Simulation summary

Ca4CoSn8 [Pmm2] was studied in DFT (r2SCAN), where its states at the Fermi level equals 0.50 per eV per atom.

Within r2SCAN+rVV10, cubic Fr2NaNpCl6 [Fm-3m] is found to have a sizes of spin moments (with spin-orbit coupling, Np) of 3.54 μB and a net spin moment (with spin-orbit coupling) of 3.88 μB per formula unit.

rhombohedral Y2Rh3Pt (01-12) [R-3m] (Y termination above RhPt) was studied in DFT (r2SCAN), where its work function equals 3.03 eV.

Within DFT-LDA, monoclinic Cu3AgIn [Cm] is found to have a volume of 14.0 Å³ per atom.

monoclinic boron arsenate [Cc] was studied in hybrid DFT (HSE06), where its calculated least direct gap equals 6.92 eV.

Within DFT (r2SCAN), AgGaSn2 [P4/mmm] is found to have a permittivity at 633 nm (ε1) of -30 and a permittivity at 633 nm (ε2) of 32.

Within PET-OMat-S (machine-learned potential), TaIr2B4 [Immm] is found to have a shear modulus (Hill average) of 125.1 GPa, a Young's modulus (Hill average) of 330.7 GPa, a Poisson's ratio (Hill average) of 0.322, a longitudinal speed of sound in a polycrystal of 5.703 km/s, a transverse speed of sound in a polycrystal of 2.920 km/s and an elastic Debye temperature of 454.4 K.

monoclinic LaRhCuSn2 [P2_1/m] was studied in DFT (r2SCAN), where its interband ε2 (3 eV) equals 9.7 and its interband ε2 (5 eV) equals 8.0.

tetragonal CaLaCuAl7 [P4mm] was studied in DFT (r2SCAN), where its states at the Fermi level equals 0.25 per eV per atom.

orthorhombic SrAu3Ga3 [Pmmn] was studied in DFT (r2SCAN), where its volume equals 20.1 Å³ per atom.

Within r2SCAN+rVV10 with HSE06 band edges, a Te_Al center in chalcopyrite lithium aluminum telluride (at the allowed chemical potentials that minimize its formation energy) is found to have a formation energy with Fermi level at valence band top (charge +3) of 0.53 eV, a formation energy with Fermi level at valence band top (charge +2) of 0.86 eV, a formation energy with Fermi level at valence band top (charge +1) of 0.60 eV, a formation energy with Fermi level at valence band top (charge 0) of 1.61 eV, a formation energy with Fermi level at valence band top (charge -1) of 3.12 eV and a formation energy with Fermi level at valence band top (charge -2) of 5.55 eV.

orthorhombic Fe2PtAu [Pmmm] was studied in DFT (r2SCAN), where its mean Bader charge (Fe) equals 0.70 e, its mean Bader charge (Pt) equals -0.79 e and its mean Bader charge (Au) equals -0.62 e.

cubic Ti2TcOs (221) [Fm-3m] was studied in DFT (r2SCAN), where its work function equals 3.99 eV.

monoclinic Hf3ZrO8 [C2/m] was studied in HSEsol, where its calculated band gap equals 5.28 eV.

Within DFT (r2SCAN), orthorhombic LiCrHfS4 [Imma] is found to have an energy above hull of 3 meV/atom, a cohesive energy of 4.83 eV/atom, a density of 4.43 g/cm³ and a formation energy with spin-orbit coupling of -1.511 eV/atom.

Within r2SCAN+U+rVV10, triclinic Bi2CoSnO6 [P-1] is found to have a largest atomic moment of 2.52 μB, a magnetisation of 0.00 T and a lead of parallel spins over the best other order of -5.4 meV per magnetic atom.

hexagonal Ti2Cu3Si [P6_3/mmc] was studied in DFT (r2SCAN), where its absorption of a small sphere in water (400 to 700 nm) equals 16 μm²/μm³ and its absorption of a small sphere in water (700 to 1350 nm) equals 5.5 μm²/μm³.

Within DFT (PBEsol), tetragonal Ir4Pd2In5Ga [I4/mmm] is found to have a bulk modulus of 181 GPa.

Within r2SCANh, tetragonal BaCu2O2 [I4_1/amd] is found to have a magnetic moment of 0.00 μB per atom.

Within r2SCAN with HSE06 band edges, Be vacancy in chalcopyrite BeSiN2 [I-42d] is found to have a zero phonon line (electron capture at charge -1) of 2.19 eV, a relaxation energy (electron capture at charge -1) of 0.78 eV, a mean phonon energy (electron capture at charge -1) of 99 meV, a lower bound on the Huang Rhys factor (electron capture at charge -1) of 7.8, a classical barrier to nonradiative capture (electron capture at charge -1) of 0.64 eV and an emission peak if radiative (electron capture at charge -1) of 1.41 eV.

triclinic NaLiV2Mo2O12 [P1] was studied in DD-r2SCANH with spin-orbit coupling, where its calculated band gap equals 3.88 eV.

Within r2SCAN+rVV10, a sheet of ZrSe2 [P63mc] (1 layer) is found to have a calculated band gap of 0.84 eV. Experiment gives ZrSe2 (P-3m1) a band gap of 1.1 eV (film, doped, 1 layer, 300 K, ARPES).

Within DFT (PBEsol), cubic Ga15NiSb16 [I-43m] (remark: doubtful: the moment doesn't fit the electron count, so bands are partly filled on this k-mesh) is found to have a calculated gap between filled and empty levels of 0.000 eV.

Within r2SCAN with HSE06 band edges, a Mg_i center in tetragonal zirconium dioxide (remark: further charges may be stable) is found to have a zero phonon line (hole capture at charge +1) of 5.02 eV, a relaxation energy (hole capture at charge +1) of 0.91 eV, a mean phonon energy (hole capture at charge +1) of 68 meV, a lower bound on the Huang Rhys factor (hole capture at charge +1) of 13.4, a classical barrier to nonradiative capture (hole capture at charge +1) of 4.63 eV and an emission peak if radiative (hole capture at charge +1) of 4.11 eV.

monoclinic Li2ZrS3 [C2/m] was studied in hybrid DFT (HSE06), where its calculated least direct gap equals 2.32 eV.

Within DFT (r2SCAN), Ti3Mn2Ag [P4/mmm] is found to have a plasma frequency of 3.48 eV, a rms Fermi velocity of 3.56 ×10⁵ m/s, a resistivity times mean free path of 15.3 ×10⁻¹⁶ Ω m², a lowest plasma frequency of 3.42 eV, a highest plasma frequency of 3.60 eV and a resistivity times mean free path along best axis of 13.3 ×10⁻¹⁶ Ω m².

monoclinic Na3Bi2USe6 [C2/m] was studied in r2SCAN+rVV10 shifted to the HSE06 gap, where its refractive index at 589 nm (at 19° from a) equals 2.83, its refractive index at 589 nm (at 8° from c) equals 2.81 and its refractive index at 589 nm (at 15° from b) equals 3.00.

Within DFT (r2SCAN), tetragonal Ta3PdZn2 [P4/mmm] (remark: without LO-TO splitting) is found to have a highest zone-center phonon of 231 cm⁻¹.

Within DFT (r2SCAN), trigonal Na2PdC2 [P-3m1] (uniaxial ε_[0001] = -3.6%, ε_⊥ = 0) is found to have an energy relative to the unstrained cell of 30.13 meV/atom and a uniaxial stress, positive in tension of -16.14 GPa.

Ca2RhSb2 [C2/m] was studied in r2SCAN+rVV10, where its mean Bader charge (Ca) equals 1.37 e, its mean Bader charge (Rh) equals -1.06 e and its mean Bader charge (Sb) equals -0.84 e.

tetragonal W2Al5 [P4/mbm] was studied in DFT (r2SCAN), where its states at Fermi level with spin-orbit coupling equals 0.38 per eV per atom and its cohesive energy with spin-orbit coupling equals 4.82 eV/atom.

Within r2SCAN+U, rhombohedral CaMoF6 [R-3] is found to have a mean on site force constant (Ca) of 145 N/m, a mean on site force constant (Mo) of 607 N/m and a mean on site force constant (F) of 108 N/m.